According to r²SCAN, PmTl<sub>6</sub>In in P4/mmm has a density of 10.81 g/cm³, an energy above competing phases of 75 meV/atom and a states at Fermi level of 0.53 per eV per atom.

According to r2SCANh, tetragonal CsPb<sub>2</sub>Br<sub>5</sub> in I4/mcm has a net magnetic moment of 0.00 μB/atom.

According to r2SCAN+rVV10, RbCd<sub>2</sub>Sb<sub>2</sub> in P-3m1 has a formation energy of -0.28 eV/atom.

At the r2SCAN+U level, HeMnF<sub>3</sub> in I4/mcm shows a largest atomic moment of 3.32 μB, a magnetisation of 0.80 T, a size of the spin polarisation at Fermi level of 100 % and a lead of parallel spins over the best other order of 13.4 meV per magnetic atom.

According to PBE, Li<sub>2</sub>Mn<sub>5</sub>F<sub>12</sub> in C2/m has a density of 3.38 g/cm³, an energy above competing phases of 64 meV/atom and a cohesive energy of 4.33 eV/atom.

At the PBE level, TiIrSn in F-43m shows a largest atomic moment of 0.19 μB, a magnetisation of 0.07 T, a size of the spin polarisation at Fermi level of 8 % and a lead of parallel spins over the best other order of 0.0 meV per magnetic atom.

At the r²SCAN level, the (100) face of double perovskite Ba<sub>2</sub>MgWO<sub>6</sub> shows a surface energy of 1.30 J/m2.

At the PBEsol level, hcp Zn in P63/mmc shows a bulk modulus of 85 GPa. As measured, Zn (P63/mmc) has a bulk modulus of 72 GPa (hcp).

According to WC, NbCo<sub>2</sub>Al in P4/mmm (at the lattice parameters of NbRu<sub>2</sub>Al) has a net magnetic moment of 0.52 μB/atom. Measurements on unstrained NbCo2Al (Fm-3m) find a saturation moment per atom of 0.3375 μB.

At the r2SCAN+rVV10 level, the (012) face of CsAg<sub>3</sub>MgTe<sub>3</sub> in Pmm2 shows a surface energy of 0.34 J/m2.

According to r²SCAN, LiZn<sub>2</sub> in P6/mmm has a calculated band gap of 0.00 eV.

At the r2SCAN+U fit to orders, Monte Carlo level, perovskite NaMnF<sub>3</sub> shows a Néel temperature by the fit to orders of 62 K. As measured, NaMnF3 (Pnma) has a Néel temperature of 66.2 K.

At the PBEsol level, TaW<sub>7</sub> in Im-3m shows a density of 19.19 g/cm³, a mean distance to the nearest neighbour of 2.742 Å, a lattice constant a of 6.333 Å and a mean distance from the Ta site to its 8 nearest neighbours of 2.742 Å.

According to r²SCAN, MnF<sub>3</sub> in R-3c has a volume of 13.7 Å³/atom. Measurements on MnF3 (C2/c) find a volume of 12.55 Å³/atom (diffraction).

At the PET-OMat-S (machine-learned potential) level, YP<sub>6</sub> in Pm-3m shows a lowest optical phonon at the zone centre (negative if imaginary) of -173.5 cm⁻¹.

According to r2SCAN+D4, 2H-SiC in P63mc (-0.8% biaxial strain in the (11-20) plane) has an energy relative to the unstrained cell of 2.611 meV/atom and a mean in-plane stress, positive in tension of -4.809 GPa.

At the HSE06 level, AgCuTa<sub>2</sub>O<sub>6</sub> in R32 shows a calculated smallest direct gap of 2.103 eV.

According to r2SCAN, static, by perturbation theory, LiGaGeSe4 in I-4 has a powder-averaged static d of 26.98 pm/V and a largest static d for like polarisations of 36.86 pm/V.

According to an independent-particle absorption spectrum (r2SCAN+rVV10, shifted to HSE06's gap), Ba<sub>3</sub>In<sub>2</sub>UO<sub>9</sub> in P-3m1 has a birefringence at 589 nm of 0.022, a refractive index at 589 nm of 2.06 and a calculated height of the onset of absorption above the band gap of 0.88 eV.

According to phonons alone in PBEsol, at 300 K, PdAg2 in I4/mmm has a mean free path of electrons at 300 K of 48.8 nm.

According to PBE, NdIrGe in Pnma has a density of 11.18 g/cm³, an energy above competing phases of -8 meV/atom and a states at Fermi level of 0.50 per eV per atom.

At the G0W0 from HSE06 level, AgNiF<sub>3</sub> in R-3c (start: HSE06) shows a band gap by G0W0 from HSE06 of 5.86 eV, a least direct gap within one spin by G0W0 from HSE06 of 5.94 eV, a splitting of the conduction edge between the spins by G0W0 from HSE06 of 0.00 eV and a splitting of the valence edge between the spins by G0W0 from HSE06 of 0.00 eV.

According to r²SCAN, zircon-type LuCrO<sub>4</sub> has a largest atomic moment of 0.81 μB, a magnetisation of 0.15 T, a size of the spin polarisation at Fermi level of 100 % and a lead of parallel spins over the best other order of 14 meV per magnetic atom.

According to HSE06, Na<sub>2</sub>TeO<sub>4</sub> in Pbam has a calculated least direct gap of 3.47 eV.